Crystal	Symmetry	System	observed	Theory	Remark	Result
ordered In0.6Ga0.4P0.4Sb0.6	C2, No. 5	+1.6% (010) biaxial strain	-	MACE-MPA-0 (machine-learned potential)	-	lowest optical phonon at the zone centre (negative if imaginary) 59.84 cm⁻¹
CuAu-type CuInTe2	-	-	CuInTe2 (chalcopyrite, I-42d): thermal conductivity 4.9 W/(m K) (300 K)	DFT (PBEsol)	-	lowest optical phonon at the zone centre (negative if imaginary) 44.86 cm⁻¹; mean lattice thermal conductivity at 300 K 9.072 W/(m K); lattice thermal conductivity across the c axis at 300 K 9.573 W/(m K); lattice thermal conductivity along the c axis at 300 K 8.069 W/(m K); mean lattice thermal conductivity at 300 K with a single isotope of each element 9.217 W/(m K)
Ba2OsBiO6	R-3, No. 148	-0.75% [1-100] uniaxial strain	-	MACE-MPA-0 (machine-learned potential)	not the ground state; doubtful: the cells may differ in a second way, such as a distortion that only some of them made, so their differences needn't come from the stated change	lowest optical phonon at the zone centre (negative if imaginary) 23.93 cm⁻¹
CdTlPSe	R3m	-	-	GAM	-	lowest optical phonon at the zone centre (negative if imaginary) 37.18 cm⁻¹
Cd2MnI5Cl	Cm	-3% uniaxial strain along [100]	-	r²SCAN+rVV10	-	lowest optical phonon at the zone centre (negative if imaginary) 38.47 cm⁻¹
C18H10Cl2N2O4	P21/c, No. 14	at 6 gigapascals	-	optPBE-vdW	-	lowest optical phonon at the zone centre (negative if imaginary) 52.91 cm⁻¹
TaO2	P42/mnm, No. 136	keeping the VO2 lattice	-	HSE06 hybrid DFT	-	lowest optical phonon at the zone centre (negative if imaginary) -260.1 cm⁻¹
VSe2	R-3m	-	-	r²SCAN+D3(BJ)	-	lowest optical phonon at the zone centre (negative if imaginary) 127.1 cm⁻¹
IrRhZnAl	F-43m	-2.4% biaxial strain in the (110) plane	-	SevenNet-l3i5 (machine-learned potential)	-	lowest optical phonon at the zone centre (negative if imaginary) 150.7 cm⁻¹
2H-WTe2	-	-1% [0001] uniaxial strain	-	rev-vdW-DF2	-	lowest optical phonon at the zone centre (negative if imaginary) 24.39 cm⁻¹; mean lattice thermal conductivity at 300 K 15.42 W/(m K); lattice thermal conductivity across the c axis at 300 K 21.67 W/(m K); lattice thermal conductivity along the c axis at 300 K 2.922 W/(m K); mean lattice thermal conductivity at 300 K with a single isotope of each element 15.89 W/(m K)
Cu3TaS3Se	R3m, No. 160	-	-	DFT (PBEsol)	-	lowest optical phonon at the zone centre (negative if imaginary) 84.47 cm⁻¹; mean electronic relative permittivity 6.756; mean lattice thermal conductivity at 300 K 6.011 W/(m K); lattice thermal conductivity across the c axis at 300 K 5.889 W/(m K); lattice thermal conductivity along the c axis at 300 K 6.257 W/(m K); mean lattice thermal conductivity at 300 K with a single isotope of each element 6.078 W/(m K)
ordered PbS0.2Se0.6Te0.2	R3m, No. 160	-	-	r2SCAN meta-GGA	-	lowest optical phonon at the zone centre (negative if imaginary) 18.96 cm⁻¹
In5GaP5As	Pmm2, No. 25	-	-	r2SCAN meta-GGA	-	lowest optical phonon at the zone centre (negative if imaginary) 45.83 cm⁻¹; mean lattice thermal conductivity at 300 K 24.23 W/(m K); mean lattice thermal conductivity at 300 K with a single isotope of each element 24.41 W/(m K)
pseudowollastonite-type SrSiO3	-	+3.6% (001) biaxial strain	unstrained SrSiO3 (C2/c): refractive index 1.637 (at 589 nm, greatest principal value, immersion method)	r2SCAN meta-GGA	-	lowest optical phonon at the zone centre (negative if imaginary) 82.25 cm⁻¹; mean electronic relative permittivity 2.591; long-wavelength refractive index (mean over directions) 1.610
V3Zn6Al2Ga	C2/m, No. 12	-0.75% (001) biaxial strain	-	r2SCAN meta-GGA	-	lowest optical phonon at the zone centre (negative if imaginary) 123.4 cm⁻¹
Ru2Si	Fm-3m, No. 225	at 12 gigapascals	-	DFT (PBEsol)	-	lowest optical phonon at the zone centre (negative if imaginary) 212.3 cm⁻¹